Computed values

Calculations on Na4SeS in P4/mmm with PET-OMAD-S (machine-learned potential) yield a mean coefficient of linear thermal expansion at T = 300 K of 28.30 ppm/K, a mean Gruneisen parameter ⟨γ⟩ (300 K) of 1.349, a Cp(300 K) of 147.72 J/(mol K) and a 298.15 K entropy of 211.14 J/(mol K).

Calculations on In2SbAs in P-4m2 with PBEsol yield a lowest zone-center optical phonon frequency (negative if imaginary) of 34.69 1/cm, a mean coefficient of linear thermal expansion at T = 300 K of 5.300 ppm/K, a mean Gruneisen parameter ⟨γ⟩ (300 K) of 0.604, a Cp(300 K) of 96.32 J/(mol K) and a 298.15 K entropy of 167.92 J/(mol K).

With r2SCAN, we obtain for tetragonal Sr10Si6F in I-42m a formation energy relative to the convex hull of 4 meV atom⁻¹, a cohesive energy (E_coh) of 3.57 eV/atom, a N(EF) of 0.40 per eV per atom, a band value of the electronic specific heat coefficient of 16.1 mJ/(mol K²) and a density ρ of 3.45 g/cm³.

Calculations on orthorhombic Mg2TeO5 in Cmcm (element: O) with harmonic phonons in HSE06 (as a correction to r2SCAN's) yield an upper edge divided by lower edge of the lowest-frequency gap in the HSE06 phonon spectrum (set to 1 without a gap) of 1.01, a harmonic ZPVE at the HSE06 level of 75.7 meV atom⁻¹, a HSE06 vibrational entropy S_vib at 298 K of 132.8 J/(mol K), a HSE06 harmonic constant-volume heat capacity CV at 298 K of 143.2 J/(mol K), an average O phonon frequency (HSE06) of 471 1/cm and a ⟨F⟩_O (HSE06) of 260 N/m.

Calculations on tetragonal Sc3FeRu2 in P4/mmm with r2SCAN yield a formation energy relative to the convex hull of 90 meV atom⁻¹, a cohesive energy (E_coh) of 5.27 eV/atom, a N(EF) of 0.60 per eV per atom, a band value of the electronic specific heat coefficient of 8.52 mJ/(mol K²) and a density ρ of 6.54 g/cm³.

With r2SCAN+rVV10, we obtain for amorphous Ta18.9Y11.2Ti1.9O67.9 (remark: a learned potential made the glass) a S_vib(300 K) of 2.44 k_B per atom and a zero-point vibrational energy of 69.2 meV atom⁻¹.

With r2SCAN, we obtain for Rh2Pt in Immm a formation energy relative to the convex hull of 2 meV atom⁻¹, a cohesive energy (E_coh) of 5.54 eV/atom, a N(EF) of 1.52 per eV per atom, a band value of the electronic specific heat coefficient of 10.77 mJ/(mol K²), a density ρ of 15.59 g/cm³ and a ΔHf (incl. SOC) of -0.027 eV/atom.

With r2SCAN, we obtain for orthorhombic YZrAu6 in Pmm2 a formation energy relative to the convex hull of 0.0 meV atom⁻¹, a cohesive energy (E_coh) of 4.45 eV/atom, a N(EF) of 0.39 per eV per atom, a band value of the electronic specific heat coefficient of 7.28 mJ/(mol K²), a density ρ of 14.87 g/cm³ and a ΔHf (incl. SOC) of -0.668 eV/atom.

With r2SCAN+U, quasi-harmonic to first order, at constant pressure, with the electrons' part, if any, we obtain for monoclinic La2Ti2O7 a constant-pressure heat capacity Cp at 300 K calculated with r2SCAN+U of 218 J/(mol K).

Calculations on orthorhombic Sc6Ru5Au in Immm with r2SCAN yield a formation energy relative to the convex hull of 0.0 meV atom⁻¹, a cohesive energy (E_coh) of 5.59 eV/atom, a N(EF) of 0.55 per eV per atom, a band value of the electronic specific heat coefficient of 15.5 mJ/(mol K²), a density ρ of 8.07 g/cm³ and a ΔHf (incl. SOC) of -0.671 eV/atom.

Calculations on orthorhombic RuP in Cmcm with PBEsol+DMFT yield a coefficient of the T-linear term in the electronic heat capacity of 2.380 mJ/(mol K²).

Calculations on orthorhombic TaNb14Rh in Cmmm with r2SCAN yield a formation energy relative to the convex hull of 18 meV atom⁻¹, a cohesive energy (E_coh) of 6.54 eV/atom, a N(EF) of 1.14 per eV per atom, a band value of the electronic specific heat coefficient of 43.0 mJ/(mol K²), a density ρ of 9.31 g/cm³ and a ΔHf (incl. SOC) of -0.077 eV/atom.

With r2SCAN, we obtain for orthorhombic SrZrO3 in Pnma a molar heat capacity at constant volume at 50 K of 19.0 J/(mol K), a molar heat capacity at constant volume at 100 K of 49.0 J/(mol K), a molar heat capacity at constant volume at 200 K of 85.5 J/(mol K), a molar heat capacity at constant volume at 298 K of 102.0 J/(mol K), a molar heat capacity at constant volume at 600 K of 118.0 J/(mol K) and a molar heat capacity at constant volume at 1000 K of 122.0 J/(mol K). In experiments on it, the heat capacity is 103.4 J/(mol K) (powder, 298.15 K, drop calorimetry).

Calculations on orthorhombic Sr2Ga2O5 in Pbca with r2SCAN yield a molar heat capacity at constant volume at 50 K of 35.1 J/(mol K), a molar heat capacity at constant volume at 100 K of 86.4 J/(mol K), a molar heat capacity at constant volume at 200 K of 148.5 J/(mol K), a molar heat capacity at constant volume at 298 K of 179.1 J/(mol K), a molar heat capacity at constant volume at 600 K of 210.6 J/(mol K) and a molar heat capacity at constant volume at 1000 K of 219.6 J/(mol K).

With PBEsol+DMFT, we obtain for tetragonal LaTaNbIr2 in I-4m2 a coefficient of the T-linear term in the electronic heat capacity of 7.820 mJ/(mol K²).

Calculations on the (1 1 0) surface of cubic ZrIrPdAl in F-43m (d_slab = 4.5 Å) with PBEsol+DMFT yield a coefficient of the T-linear term in the electronic heat capacity of 7.108 mJ/(mol K²).

With PBEsol+DMFT, we obtain for rhombohedral NbMo2C2 in R-3m a coefficient of the T-linear term in the electronic heat capacity of 6.660 mJ/(mol K²).

With r2SCAN, we obtain for tetragonal MnCo2Ga3 in P4/mmm a S_vib at 50 K of 10.8 J/(mol K), a S_vib at 100 K of 51.0 J/(mol K), a S_vib at 200 K of 127.8 J/(mol K), a S_vib at 298 K of 181.8 J/(mol K), a S_vib at 600 K of 282.6 J/(mol K) and a S_vib at 1000 K of 358.2 J/(mol K).

With r2SCAN, we obtain for Nb2Pd4Au3 in C2/m a formation energy relative to the convex hull of 16 meV atom⁻¹, a cohesive energy (E_coh) of 4.72 eV/atom, a N(EF) of 0.34 per eV per atom, a band value of the electronic specific heat coefficient of 7.20 mJ/(mol K²), a density ρ of 13.81 g/cm³ and a ΔHf (incl. SOC) of -0.344 eV/atom.

With PBEsol+DMFT, we obtain for hexagonal PrRh3B2 in P6/mmm a coefficient of the T-linear term in the electronic heat capacity of 8.028 mJ/(mol K²).

Calculations on orthorhombic VCoRhIr in Pmmm with r2SCAN yield a formation energy relative to the convex hull of 44 meV atom⁻¹, a cohesive energy (E_coh) of 5.83 eV/atom, a N(EF) of 0.66 per eV per atom, a band value of the electronic specific heat coefficient of 6.20 mJ/(mol K²), a density ρ of 13.07 g/cm³ and a ΔHf (incl. SOC) of -0.342 eV/atom.

With r2SCAN, harmonic, at constant volume, we obtain for tetragonal Ni4Cu3Si in I4/mmm a CV(298 K) from r2SCAN harmonic phonons of 182.4 J/(mol K).

Calculations on cubic TiTaNb2 in F-43m with PET-OMAD-S (machine-learned potential) yield a lowest zone-center optical phonon frequency (negative if imaginary) of 102.0 1/cm, a mean coefficient of linear thermal expansion at T = 300 K of 8.700 ppm/K, a mean Gruneisen parameter ⟨γ⟩ (300 K) of 1.594, a Cp(300 K) of 97.28 J/(mol K) and a 298.15 K entropy of 154.84 J/(mol K).

With a learned potential, harmonic, on a structure that the potential relaxed and DFT didn't, we obtain for monoclinic GaVO4 in Cc a MLIP ratio of the top to the bottom of the first phonon gap (1 if gapless) of 1.05, a ZPE (MLIP) of 76.8 meV atom⁻¹ and a vibrational entropy at 298 K from a machine-learning potential of 126.0 J/(mol K).